Calculated properties

According to r²SCAN+U+rVV10, FeB2F8(100) surface (C2/m) (half a layer of F termination above B, half a layer of F and 2 F) has a surface energy σ of 0.20 J/m^2.
According to r²SCAN+rVV10 with HSE06 band edges, a Li_Zn center in ZnTmCsSe3 (Cmcm) (in the growth that favours it most) (remark: further charges may be stable) has a defect formation energy at mid-gap of -0.53 eV.
According to PBEsol, InK2Br4Cl (I4mm) has an average volume per atom of 34.8 Å3/atom.
According to r²SCAN shifted to the HSE06 gap, InBaF6 (P2/c) has an index of refraction at 589 nm for light polarized 42° from the c-axis of 1.52, a refractive index nb at 589 nm of 1.55 and a refractive index at 589 nm in a direction 34° from the a axis of 1.92.
According to r²SCAN+rVV10, UCaK2S4 (P2/m) has a NV (300 K) of 1.3e+20 cm^-3, a splitting between the top valence band and the next same-spin band of 0.39 eV and a depth of the opposite-spin valence-band top below the VBM of 1.66 eV.
At the PET-MAD-S 1.6 (machine-learned potential) level, MgAg2SiSe4 (I-42m) (+1.5% uniaxial strain along [001]) shows an E_strained − E_unstrained of 0.659 meV per atom and an axial stress under uniaxial loading (tensile positive) of 0.564 GPa.
At the HSE06 level, YBaSi4N7 (P6_3mc) shows a theoretical smallest direct band-gap energy Eg,dir of 4.37 eV and a theoretical band gap in the presence of spin-orbit coupling of 4.20 eV. Measurements on it find an optical gap of 4.9 eV (for creating an exciton, at an unstated temperature, by diffuse reflectance).
At the r2SCAN level, InCuBaP2 (C2/m) (remark: elastically unstable) shows an elastic tensor component C11 of 79.1 GPa, an elastic tensor component C12 of 22.4 GPa, an elastic tensor component C13 of 35.2 GPa, an elastic tensor component C22 of 116 GPa, an elastic tensor component C23 of 35.9 GPa and an elastic tensor component C33 of 98.1 GPa.
According to r2SCAN, Ag2MgSiTe4 (I-42m) (-0.5% uniaxial strain along [110]) has an average volume per atom of 31.2 Å3/atom.
According to r2SCAN, RuInSr2O6 (Fm-3m) has an energy above the ground-state hull of 34 meV per atom, an atomization energy per atom of 5.12 eV atom⁻¹ and a density of 6.15 g/cm^3.
At the r²SCAN with spin–orbit coupling level, free holes in SnHgCu2Se3S (Cm) (remark: The undoped crystal's own electrons and holes change the coefficient by 10 μV/K or more up to 10¹⁹ per cm³ at 300 K, up to 10²⁰ at 600 K and up to 10²⁰ at 900 K, and the second set's often at heavier doping and lower temperature too. Those values, of which some even have their sign reversed, hang on the gap, and on giving electrons and holes the same relaxation time. r2SCAN can close a real gap. HSE06 gives these bands a gap of 0.40 eV) shows a 900 K Seebeck coefficient when doped to 1e+18 carriers per cubic centimeter of -62 μV K⁻¹, a 900 K Seebeck coefficient when doped to 1e+19 carriers per cubic centimeter of -42 μV K⁻¹, a 900 K Seebeck coefficient when doped to 1e+20 carriers per cubic centimeter of 135 μV K⁻¹ and a 900 K Seebeck coefficient when doped to 1e+21 carriers per cubic centimeter of 151 μV K⁻¹.
At the r²SCAN+rVV10 level, SmPmK2S4 (P2/m) shows an effective mass of electrons of 0.57 mₑ.
According to r²SCAN+rVV10, RuY6Cl10 (P-1) has a magnetic moment per atom of 0.00 μB/atom.
According to r²SCAN+rVV10, CrLaS3(010) surface (Pnma) (5.7 Å film) has a surface IP of 5.22 eV.
At the r²SCAN+U level, Np3LaCs2O12 (C2/m) shows an average net Bader charge per Cs atom of 0.93 e, an average net Bader charge per La atom of 2.25 e, an average net Bader charge per Np atom of 2.90 e and an average net Bader charge per O atom of -1.07 e.
At the r2SCAN level, LiSr2Fe2N3 (C2/c) shows an elastic tensor component C46 of -15.7 GPa.
According to HSE06, a Sn_In center in In6TeO12 (R-3) has a (+/0) defect level above the top of the valence band of 2.86 eV and a donor ionization energy (+/0) of 0.01 eV.
At the r²SCAN+U level, Ruddlesden-Popper Fe2Sr3O6 shows a density of 5.14 g/cm^3 and a formation energy ΔEcp relative to the most competing phases of -19 meV per atom.
At the r²SCAN with HSE06 band edges level, a V_Sr center in Sr2NO6H3 (P-62m) shows a (-/2-) defect level above the top of the valence band of 2.39 eV and a (-/2-) defect level below the bottom of the conduction band of 2.36 eV.
According to r²SCAN+U+rVV10, MnCa2O3Cl (P4/nmm) has a layer thickness between outermost atomic planes of 12.07 Å, a layer strain upon isolation from the bulk of -0.4 %, a d_interlayer (bulk) of 14.14 Å and a distance of closest approach between atoms of different layers of 3.40 Å.
According to PET-MAD-S 1.6 (machine-learned potential), cubic HgTe (F-43m) (-3% biaxial strain in the (110) plane) has an average volume per atom of 34.5 Å3/atom. Measurements on unstrained HgTe (F-43m) find a volume of 33.70 Å³/atom (diffraction).
At the r2SCAN level, monoclinic BaSi2O5 shows an rms displacement of O along the a axis at 298 K of 0.119 Å, an rms displacement of O along the b axis at 298 K of 0.120 Å and a root-mean-square displacement of oxygen along the c axis at 298 K of 0.109 Å.
At the HSE06 with spin–orbit coupling level, holes in KSn2(PO4)3 (R-3) (remark: The holes are so heavy that they may hop rather than move in bands, which the calculation assumes) shows a maximum power factor divided by relaxation time at 300 K of 4.2 ×10¹⁰ W/(m K² s), a maximum power factor divided by relaxation time at 600 K of 4.5 ×10¹⁰ W/(m K² s) and a maximum power factor divided by relaxation time at 900 K of 5.0 ×10¹⁰ W/(m K² s).
At the PBEsol level, InCu2BSe4 (Aem2) (remark: doubtful: it relaxed to a cell whose proportions differ from the given one's by over 8%) shows a ΔE vs. I-4 order of 28.87 meV per atom.